Calculated properties

Q: What does r2SCAN+U give for Mn2TeO6 (P312)?
A: The energy above the lowest-energy combination of other phases is -46 meV per atom.

Task: estimate the DFT-PBE result for Ir₃Sc₃Si₄ (Im3̄m, cubic).
Answer: theoretical band gap Eg 0.00 eV

Task: estimate the derived from G0W0 from r2SCAN (with r2SCAN's spin-orbit coupling added) result for In₂MgP₄Sn (I4̄, tetragonal).
Answer: theoretical absolute difference between the G0W0+SOC band gap and 1.7 eV 0.00 eV

Q: What does DFT-PBE give for Li4YScSi3 (Pm)?
A: The magnetic moment is 0.00 μB per atom.

Q: What does r2SCAN+rVV10 give for Ga₃K₂Te₄ (R3̄m, rhombohedral)?
A: The crystal density is 4.36 g/cm^3, the energy above the lowest-energy combination of other phases is 51 meV per atom and the E_coh per atom is 3.02 eV/atom.

Task: estimate the AM05 result for Pb substituting for Sr in cubic SrTiO3 (Pm-3m) (1 in 8) (remark: doubtful: it includes the strain energy of another functional's geometry).
Answer: ΔE_sub 4.59 eV

Task: estimate the DFT-r2SCAN result for half-Heusler lithium zinc arsenide (F4̄3m, cubic).
Answer: bulk modulus K 61 GPa

In the lab, Al2Cu (I4/mcm) shows a Poisson's ratio of 0.34.
Task: estimate the DFT-PBEsol result for Al2Cu (P-3m1).
Answer: C13 87.47 GPa, C33 198.3 GPa, C44 82.44 GPa, VRH Poisson's ratio 0.272, longitudinal sound speed in the polycrystalline material 6.293 km/s and transverse sound velocity vt of the polycrystalline aggregate 3.519 km/s

Task: estimate the DFT-r2SCAN result for AgBr₂Rb (P4/mmm, tetragonal) (remark: doubtful: it includes the strain energy of another functional's geometry).
Answer: ΔE_mix vs. Fm3̄m RbBr and Fm3̄m AgBr 162.0 meV per atom

Task: estimate the PET-OMat-S+D3(BJ) (machine-learned potential) result for a sheet of MoSTe (P-3m1) (1 layer).
Answer: cleavage energy 0.54 J/m^2

Q: What does r2SCAN+rVV10 give for C15 Bi₂K?
A: The crystal density is 7.22 g/cm^3 and the E_coh per atom is 2.40 eV/atom.

Q: What does DFT-r2SCAN give for GeLiP (P6₃mc, hexagonal)?
A: The crystal density is 3.25 g/cm^3 and the E_coh per atom is 3.30 eV/atom.

Task: estimate the G0W0 from r2SCAN result for sodium orthoniobate (Pmn2₁, orthorhombic).
Answer: minimum direct band gap Eg (G0W0 on r2SCAN) 6.91 eV and G₀W₀/r²SCAN gap difference Eg(direct) − Eg(fundamental) 0.07 eV

Task: estimate the DFT-PBEsol result for HfZrN2 (P-6m2) (remark: doubtful).
Answer: mean Fermi velocity ⟨vF⟩ 4.794 10⁵ m/s

Measurements on TiN (Fm-3m) find a volume of 9.51 Å³/atom (diffraction).
Task: estimate the DFT-r2SCAN result for titanium nitride (P6₃/mmc, hexagonal).
Answer: average volume per atom 9.5 Å^3/atom

Q: What does DFT-r2SCAN give for F₃Li₅Nb₃O₆ (P6̄2m, hexagonal)?
A: The heat of formation is -2.79 eV/atom.